- Rb2U(PO4)2 [P-3, #147]: r2SCAN+U Pugh ratio (K/G) 2.13, longitudinal wave speed cL 3.56 km/s, shear wave velocity 1.91 km/s, mean acoustic wave velocity 2.14 km/s, θD 241 K, minimum lattice thermal conductivity 0.59 W m⁻¹ K⁻¹
- Na2ScMoO4 (sodium scandium molybdenum oxide) [P2/m, #10]: r2SCAN+U heat of formation -2.6 eV per atom
- Cd2SnSiP4 [I-4, #82]: r²SCAN valence-band separation Ev1 − Ev2 0.04 eV
- Ti2NiPdCu2In2 [P-4m2, #115]: r²SCAN absolute value of the nuclear quadrupole coupling constant of nickel 0.516 MHz, highest zero-field quadrupole resonance frequency of the Ni nuclei 0.258 MHz, palladium electric field gradient (Vzz) -0.26 ×10²¹ V/m², asymmetry parameter η of the Pd EFG tensor 0.00, absolute value of the nuclear quadrupole coupling constant of palladium 4.08 MHz, highest zero-field quadrupole resonance frequency of the Pd nuclei 1.22 MHz
- Y-Pd-Pt compound YPd2Pt3 [P6/mmm, #191]: r²SCAN N(EF) with SOC 0.76 per eV per atom
- Fe2SnGe [P-3m1]: r²SCAN volume 20 Å3/atom
- Y8PtAs3Se4 [R-3m, #166]: r²SCAN occupied As 4p band center relative to the Fermi level -3.12 eV, electron occupation of the 4p subshell per selenium atom 4.7, occupied Se 4p band center relative to the Fermi level -4.65 eV
- Y-Rh-Ga compound YRhGa [Pnma, #62]: r²SCAN energy of the highest-frequency phonon mode 26 meV
- melt-quenched amorphous Ge36Te28S36: r²SCAN (remark: a learned potential made the glass) εs 12.475
- LaAg2BiO2Se2 [P4mm]: HSE06 + SOC undoped conductivity σ along lattice vector a divided by scattering time τ at 600 K 0.0018 ×10¹⁸ per Ω m s, undoped conductivity σ along lattice vector a divided by scattering time τ at 900 K 0.061 ×10¹⁸ per Ω m s, c-axis electrical conductivity per relaxation time σ/τ of the undoped material at 600 K 0.00042 ×10¹⁸ per Ω m s, c-axis electrical conductivity per relaxation time σ/τ of the undoped material at 900 K 0.014 ×10¹⁸ per Ω m s
- CdZnSe2 [I-42d], S substituting for Se, 1 in 16: r²SCAN computed largest gap near EF 1.388 eV, computed occupied-unoccupied gap 1.388 eV; vs experiment: undoped CdZnSe2 (alloy, F-43m): band gap 2.1 eV (experimental value quoted from Adachi's 2009 compilation)
- Ba2Cu2NiF12 (barium copper nickel fluoride) [P-1, #2]: r2SCAN+U Cu local moment 1.17 μB, Ni local moment -1.60 μB
- Ni-Ir compound Ni8Ir [I4/mmm, #139]: r²SCAN electron occupation of the 3d subshell per nickel atom 8.8, occupied Ni 3d band center relative to the Fermi level -2.41 eV, electron occupation of the 5d subshell per iridium atom 8.1, occupied Ir 5d band center relative to the Fermi level -3.80 eV
- rocksalt MgS [Fm-3m, #225]: AM05 isotropic modulus of rigidity 54.1 GPa, isotropic Young's modulus 131 GPa, polycrystalline Poisson's ratio ν 0.214, C11 149 GPa, C12 40.4 GPa, C13 40.4 GPa
- Sr3Al3Si2 (strontium aluminum silicide) [Cmcm, #63]: r²SCAN bare plasma frequency ωpl 2.34 eV, root-mean-square Fermi velocity 3.87 ×10⁵ m/s, ρλ 40.2 ×10⁻¹⁶ Ω m², lowest plasma frequency ωp 1.16 eV, ħω_p (max) 3.33 eV, resistivity–mean free path product along the best axis 21.3 ×10⁻¹⁶ Ω m²
- Ba3Zn2As2P2 [C2/m, #12]: r2SCAN+rVV10 Ba 5d contribution to N(EF) in states per eV per Ba atom 0.090, Zn 3d contribution to N(EF) in states per eV per Zn atom 0.002, As 4s contribution to N(EF) in states per eV per As atom 0.014, As 4p contribution to N(EF) in states per eV per As atom 0.21, P 3p contribution to N(EF) in states per eV per P atom 0.031
- melt-quenched amorphous (Al2O3)0.242(SiO2)0.385(HfO2)0.261(ZrO2)0.112: r2SCAN+rVV10 (remark: a learned potential made the glass) volumetric mass density 4.59 g/cc
- CeNi5 [P6/mmm]: r²SCAN incompressibility 162 GPa
- Ca3RhAl3Si2 [P-62m]: r²SCAN heat of formation -0.6 eV per atom
- Y-Pd-Ga compound Y2PdGa6 [Fm-3m, #225]: r²SCAN σ_abs/V for a small spherical nanoparticle in water at λ = 400–700 nm 12 μm²/μm³, σ_abs/V for a small spherical nanoparticle in water at λ = 700–1350 nm 4.2 μm²/μm³
- Ba7TiN6 (barium titanium nitride) [Pbcn, #60]: r2SCAN shifted to the HSE06 gap computed excess of the optical onset over the energy gap 0.21 eV, direct optical absorption onset E_onset at 10 μm⁻¹ 2.69 eV, direct absorption coefficient at 589 nm 0.00 per μm, theoretical maximum power conversion efficiency of a 0.5 μm thick solar cell from direct absorption 15.4 %
- Yb3Cu4Ge4 (ytterbium copper germanide) [Immm, #71]: r²SCAN size of the spin moment per ytterbium atom with spin-orbit interaction included 0.23 μB, net spin magnetisation including spin-orbit coupling 0.74 μB per formula unit
- CaGeP2O8 [C2/m, #12]: HSE06+BSE Eb^exc of the direct-exciton ground state 1.045 eV, RI at 589 nm (incl. excitons) 1.739
- MnTa2O6 [P42/mnm], at 600 K: r2SCAN+U a-axis phonon thermal conductivity κph 3.5 W m⁻¹ K⁻¹, lattice thermal conductivity along [010] 3.5 W m⁻¹ K⁻¹, κL along c 3.3 W m⁻¹ K⁻¹